Simulation summary

orthorhombic PtRh3Co (space group Cmcm) by r2SCAN -> total magnetic moment per atom 0.0 μB per atom
Bi3AsTe2 (space group C2/c) by HSE06 -> theoretical band gap including spin-orbit coupling 0.00 eV
monoclinic Hg3Tl2Te4 (space group C2/c) by r2SCAN -> ΔH_f -0.3 eV per atom
tetragonal FeMoTa6 (space group I4/mmm) by r²SCAN+SOC -> MAE per unit volume 0.28 MJ/m³
trigonal Pt2TlS3 (space group P-3m1) by r²SCAN+SOC (remark: The undoped crystal's own electrons and holes change the coefficient by 10 μV/K or more up to 10¹⁹ per cm³ at 900 K, and the second set's often at heavier doping and lower temperature too. Those values hang on the gap, and on giving electrons and holes the same relaxation time. r2SCAN usually makes a gap too narrow. HSE06 gives these bands a gap of 1.51 eV) -> thermoelectric power of the undoped crystal parallel to the a axis at 600 K -354 μV K⁻¹, thermoelectric power of the undoped crystal parallel to the a axis at 900 K -300 μV K⁻¹, undoped c-axis Seebeck coefficient at 600 K -173 μV K⁻¹, undoped c-axis Seebeck coefficient at 900 K -156 μV K⁻¹
MgCdSe2 (space group R3m), Al on Mg's site by HSE06 -> donor level (+/0) above E_v 2.27 eV, donor level (+/0) below E_c 0.04 eV
Sc3NbCo4 (space group I4/mmm) by r2SCAN -> logarithmic volume derivative of the magnetic moment 1.65, bulk modulus 125 GPa
orthorhombic SnAl2Sr6 (space group Immm) by r2SCAN -> Drude plasma frequency 1.88 eV, Fermi-surface rms average of v_F 3.22 ×10⁵ m/s, ρ_0λ product 54.5 ×10⁻¹⁶ Ω m², minimum plasma frequency 1.26 eV, maximum plasma frequency 2.68 eV, best-axis ρλ 39.1 ×10⁻¹⁶ Ω m²
tetragonal AlPt5P (space group P4/mmm) by r2SCAN -> interband part of Im ε(ω) at a photon energy of 0.5 eV 11, interband part of Im ε(ω) at a photon energy of 0.75 eV 18, interband part of Im ε(ω) at a photon energy of 1 eV 21, interband part of Im ε(ω) at a photon energy of 1.25 eV 30, interband part of Im ε(ω) at a photon energy of 1.5 eV 42, interband part of Im ε(ω) at a photon energy of 2 eV 35
YCrBr6 (space group C2) by r²SCAN+U+rVV10 shifted to the HSE06 gap -> refractive index extrapolated to infinite wavelength 1.99, ion-clamped dielectric constant 3.97, real part of the complex refractive index at 589 nm 2.08, long-wavelength Δn 0.044, refractive-index anisotropy at 589 nm 0.053, constringence 14
sanguite (CuKCl3) (space group P2_1/c), T = 300 K by r²SCAN+rVV10 -> lattice thermal conductivity (κ_l) along [100] 0.58 W m-1 K-1, lattice thermal conductivity κ_l in the b direction 0.56 W m-1 K-1, lattice thermal conductivity along the c axis 0.76 W m-1 K-1
tetragonal ZrHfSi2 (space group P4/mmm), [100] axis strained by +3%, remaining dimensions unchanged by PBEsol -> lowest zone-centre optic mode frequency (negative when imaginary) 92.04 cm⁻¹
δ-NbN(100)/HfSiO4(110) by r²SCAN+rVV10 -> minimum atom–atom distance between film and substrate 2.13 Å, interface dipole -0.708 eV
trigonal Cu2Ni2Sr3As4 (space group P-3m1) by r2SCAN -> interband part of Im ε(ω) at a photon energy of 0.5 eV 25, interband part of Im ε(ω) at a photon energy of 0.75 eV 8.7, interband part of Im ε(ω) at a photon energy of 1 eV 9.5, interband part of Im ε(ω) at a photon energy of 1.25 eV 9.9, interband part of Im ε(ω) at a photon energy of 1.5 eV 13, interband part of Im ε(ω) at a photon energy of 2 eV 6.0
Sc12Cu6Ga (space group Im-3) by r2SCAN -> reflectivity at 450 nm 51 %, reflectivity at 550 nm 58 %, reflectivity at 633 nm 60 %, reflectivity at 650 nm 61 %
hexagonal SrBaS2 (space group P6_3/mmc) by r²SCAN+rVV10 -> valence-band separation E_v1 − E_v2 0.34 eV
tetragonal AgNi3Sr2Sb4 (space group P-4m2) by r2SCAN -> Drude plasma frequency 3.78 eV, Fermi-surface rms average of v_F 5.27 ×10⁵ m/s, ρ_0λ product 19.2 ×10⁻¹⁶ Ω m², minimum plasma frequency 3.21 eV, maximum plasma frequency 4.04 eV, best-axis ρλ 16.7 ×10⁻¹⁶ Ω m²
hexagonal In3Pt2IrMg3 (space group P-62m) by r2SCAN -> absorption cross section per particle volume (C_abs/V) for a small sphere immersed in water, 400 to 700 nm 23 μm²/μm³, absorption cross section per particle volume (C_abs/V) for a small sphere immersed in water, 700 to 1350 nm 4.4 μm²/μm³
hexagonal KIF2 (space group P6_3/mmc) by HSEsol -> theoretical minimum direct band gap 2.926 eV
tetragonal Sn4GaCu3Sr2 (space group P-4m2), in the unit cell of Sr2Ag3GaSn4 by r²SCAN-L (remark: doubtful) -> average DOS within approximately ±0.2 eV of the Fermi level 0.423 states/eV per atom
rhombohedral Sn3BaAs3 (space group R-3) by r²SCAN+rVV10 -> mean atomic volume 31 Å^3/atom
Fd-3m YPt2(110) on P-3m1 Er2O2Se(01-11) by r²SCAN+rVV10 with HSE06 band edges (remark: this method failed a lab check: a barrier's change between two metals on one substrate; 4f levels left out) -> φ_Bn 1.16 eV, φ_Bp 1.81 eV
trigonal Zn2CaAs2 (space group P-3m1), Ca-site Yb (YbCa), defect formation energy minimized over growth conditions by r²SCAN with HSE06 band edges -> formation energy (E_F = E_g/2) -0.12 eV
rhombohedral AuCo2Ge4 (space group R-3m) by r2SCAN -> interband part of Im ε(ω) at a photon energy of 3 eV 14, interband part of Im ε(ω) at a photon energy of 5 eV 11
monoclinic Cs6H3IBr2 (space group C2/m) by r²SCAN+rVV10 -> theoretical direct band gap with SOC 3.38 eV
half-Heusler FeNbSb, Sb-site Ge (GeSb) by r²SCAN with HSE06 band edges -> acceptor level (0/-) above E_v 0.01 eV, acceptor level (0/-) below E_c 1.25 eV
tetragonal Zn3HfTi2 (space group P4/mmm) by r2SCAN -> volumetric mass density 8.128 g/cc, mean nearest-neighbour distance 2.726 Å, unit cell dimension a 3.177 Å, unit-cell edge length c 9.521 Å, average distance from the Hf site to its 12 nearest neighbors 2.953 Å
amorphous 75Ta2O5–25La2O3 (mol%) by r²SCAN+rVV10 (remark: a learned potential made the glass; this method failed its lab check; its conductivities tend to be low) -> vibrational thermal conductivity at 600 K in the Allen–Feldman model 0.807 W m-1 K-1
Hf4GaO8 (space group F-43m), -1.5% biaxial strain in the (001) plane, other dimensions held by BLYP -> theoretical bandgap energy 0.0 eV
tetragonal PuSb (space group P4/mmm) by r²SCAN+rVV10 -> mean atomic volume 27 Å^3/atom; vs experimental value: PuSb (Fm-3m): volume 30.15 Å³/atom (diffraction)
monoclinic Li3SbO4 (space group P2/c), negative charge carriers (e⁻) by HSE06+SOC -> thermopower S with 1e+18 carriers/cm³ at 600 K -511 μV K⁻¹, thermopower S with 1e+19 carriers/cm³ at 600 K -315 μV K⁻¹, thermopower S with 1e+20 carriers/cm³ at 600 K -138 μV K⁻¹
tetragonal Cu2PbGeS4 (space group I-42m) by HSE06 -> ΔH_f -0.4 eV per atom